Q: What does PBE+D3(BJ) give for a 2D sheet of AlVTe4 (P2/m) (layer count 2)?
A: The cleavage energy is 0.6 J/m2.

Q: What does PBEsol0 give for alpha-germanium telluride (R3m) (uniaxial [1-100] strain of -1%)?
A: The calculated band gap is 1.2 eV.
As measured, unstrained GeTe (R3m) has an optical gap of 0.5 eV.

Task: estimate the r²SCAN+U result for Ca2Cr5O10 (C2/m).
Answer: density 4.11 g/cm³ and states at Fermi level 0.12 per eV per atom

Task: estimate the r²SCAN+U result for CsCoO2 (Cc).
Answer: calculated least direct gap 1.74 eV

Task: estimate the r²SCAN result for Si2As6O7 (R-3).
Answer: energy of formation -1.4 eV/atom

Task: estimate the DFT-LDA result for a 2D sheet of tin monosulfide (SnS) (in-plane strain: -1.5%, biaxial).
Answer: lowest optical phonon at the zone centre (negative if imaginary) 38.44 cm⁻¹

Task: estimate the AM05 result for GeSi3 (P3m1) (-0.8% biaxial strain in the (0001) plane).
Answer: volume 20 Å³/atom

Task: estimate the r²SCAN result for Zr5Bi3Se (P63/mcm).
Answer: density 9.44 g/cm³, energy above competing phases 37 meV/atom, cohesive energy 4.87 eV/atom and states at Fermi level 0.56 per eV per atom

Task: estimate the r²SCAN+rVV10 result for stannous chloride (SnCl2) (P63/m).
Answer: volume 27 Å³/atom
When SnCl2 (Pnma) is measured, the volume is 26.49 Å³/atom (diffraction).

Q: What does HSE give for Ge3(PO4)Cl3 (R3)?
A: The calculated least direct gap is 4.98 eV.

Q: What does HSEsol give for ordered Sc0.5Al0.5N (P-4m2) ((100)-plane biaxial strain: +1.5%, cell clamped out of plane)?
A: The calculated band gap is 3.4 eV.

Q: What does GGA-PBEsol give for LiBSiO4 (I-4) (under 15 GPa)?
A: The lowest optical phonon at the zone centre (negative if imaginary) is 283.2 cm⁻¹, the mean lattice thermal conductivity at 300 K is 36.71 W/(m K), the lattice thermal conductivity across the c axis at 300 K is 36.12 W/(m K), the lattice thermal conductivity along the c axis at 300 K is 37.87 W/(m K) and the mean lattice thermal conductivity at 300 K with a single isotope of each element is 37.34 W/(m K).

Q: What does CHGNet 0.3.0 (machine-learned potential) give for BeTe (F-43m) (+2% uniaxial strain along [111])?
A: The volume is 23 Å³/atom.

Q: What does r²SCAN give for Li3PaO4 (P2/c)?
A: The calculated band gap is 3.5 eV.

Q: What does DFT-LDA give for palladium (Pd) (uniaxial [001] strain of +1.2%)?
A: The density of states within about 0.2 eV of the Fermi level is 2.133 states/eV per atom, the mean Fermi velocity is 3.004 10⁵ m/s, the Drude plasma energy (mean over directions) is 7.455 eV, the Drude plasma energy (in the basal plane) is 7.447 eV, the Drude plasma energy (along c) is 7.470 eV and the resistivity times mean free path, ρλ (mean over directions) is 4.046 10⁻¹⁶ Ω m².
In experiments on unstrained Pd (Fm-3m), the plasma energy is 5.67 eV (from infrared Drude fit, optical) and the plasma energy is 5.5 eV.

Task: estimate the EAM (force field) result for ZrNi2Al (Fm-3m).
Answer: volume 15 Å³/atom